Computed values

r2SCAN+rVV10 run on Cs2SiP2 (Ibam) finished: V/N = 32 Å^3/atom [measured: volume 32.66 Å³/atom (diffraction)]
r²SCAN run on NiPt (I41/amd) finished: V/N = 13 Å^3/atom
GGA-PBEsol run on filled Re3B-type V3PN finished: intrinsic (phonon-limited) resistivity along the easy transport direction at room temperature = 52.75 μΩ-cm, ratio of the resistivity along the least conductive direction to that along the most conductive = 1.96, electron-phonon resistivity at 77 K in the Ziman approximation = 8.96 μΩ-cm, temperature coefficient of resistivity (TCR) due to electron-phonon scattering at room temperature = 0.390 % per K, τ_Drude(300 K) = 5.1 fs, plasma frequency (PBEsol) = 3.69 eV
r2SCAN+rVV10 run on GeSe3 (P21/m), +0.8% biaxial strain in the (001) plane finished: lattice parameter a = 5.689 Å, lattice constant b = 3.945 Å, lattice parameter c = 9.322 Å, crystal density = 5.151 g/cm3, ⟨dNN⟩ = 2.399 Å, shortest bond length from Ge to its first coordination sphere = 2.599 Å [measured: unstrained GeSe3 (amorphous): density 4.355 g/cm³ (293 K)]